DFT results

Formula, Symmetry, System, Functional, Result, observed
bcc iron, Im-3m, parallel spins, r2SCAN meta-GGA, cell volume per atom 11.7 A^3/atom, "Fe (Im-3m): volume = 11.64 Å³/atom (10 K, diffraction)"
tetragonal InGaP₂(112) [zincblende (110)]/cubic AlAs(110) interface, -, -, r2SCAN+rVV10, reversible work per unit area to separate the interface into two free surfaces 1.94 J/m2; shortest interatomic distance across the interface 2.36 angstrom; interfacial dipole shift 0.03 eV, -
Br₉Cs₃Mo₂, P6₃/mmc, -, HSE06 hybrid DFT, maximum absolute site-projected moment within Mo spheres 2.15 μB, -
alpha-tetrafluoromethane, -, at p = 1.5 GPa, DFT-LDA, effective mass of electrons 1.77 m_0, -